According to r2SCAN+D3(BJ), ordered Hf₀.₂₅Ti₀.₇₅N [Pm3̄m] has a volume of 10 Å³/atom.
According to r2SCAN+rVV10, Cu(NH₃)₅F₂·NH₃ [P2₁] has a volume of 7 Å³/atom.
According to r²SCAN, HfNb2Ga2 [P4/mbm] has a volume of 17 Å³/atom.
At the optB86b-vdW level, Pt₃Bi₄Te₂ [P31m] shows a volume of 27 Å³/atom.
According to TM, L12 Fe₃Ge has a volume of 12 Å³/atom. As measured, Fe3Ge (P63/mmc) has a volume of 12.21 Å³/atom (diffraction).
At the optB88-vdW level, KCu₃S₂ [C2/m] shows a volume of 18 Å³/atom. Measurements on KCu3S2 (C2/m) find a volume of 18.23 Å³/atom (diffraction).
At the r2SCAN+rVV10 level, ZrMnP₂S [Pbcm] (spin polarisation off) shows a volume of 15 Å³/atom.
According to r²SCAN, Hf₃Nb₂B₆ [Cmmm] has a volume of 12 Å³/atom.
At the r²SCAN level, W₃Sn₂ [P3̄m1] shows a volume of 23 Å³/atom.
According to r2SCAN+U, RbCaCeBr6 [P-31c] has a volume of 41 Å³/atom.
At the HSE06 level, ordered Mg₀.₇₅Cd₀.₂₅O [Pmmm] (uniaxial strain ε = -0.75% along [100]) shows a volume of 10 Å³/atom.
At the r2SCAN+rVV10 level, TlScGa₂Br₆ [R3] shows a volume of 33 Å³/atom.
At the r2SCAN+U level, MnRhO4 [Cmmm] shows a volume of 10 Å³/atom.
According to r²SCAN, AgCu₅F₁₂ [P1̄] has a volume of 12 Å³/atom.
At the r2SCAN+D3(BJ) level, Tl3Ga3SeS2Te3 [P1] shows a volume of 30 Å³/atom.
According to r²SCAN, Ni₄Ir [I4/m] has a volume of 11 Å³/atom.
According to r²SCAN, RuBe₄Si [F4̄3m] has a volume of 9 Å³/atom.
At the r2SCAN+rVV10 level, RbGdHgSe₃ [Cmcm] shows a volume of 30 Å³/atom.
At the HSE06 level, SrPdIrGe2 [I-4m2] shows a volume of 19 Å³/atom.
According to r2SCAN+rVV10, wurtzite InSb [P6₃mc] has a volume of 35 Å³/atom. In the lab, InSb (F-43m) shows a volume of 33.98 Å³/atom (diffraction).
According to r²SCAN, LiCuNpO₄ [Imma] has a volume of 13 Å³/atom.
According to r²SCAN, Hf6Cd4Tl2N3 [P3m1] has a volume of 18 Å³/atom.
According to r²SCAN, ordered RuSb₁.₅As₀.₅ [Pm] has a volume of 20 Å³/atom.
At the rVV10 level, Sb₄SSe₃Te₂ [R3m] shows a volume of 30 Å³/atom.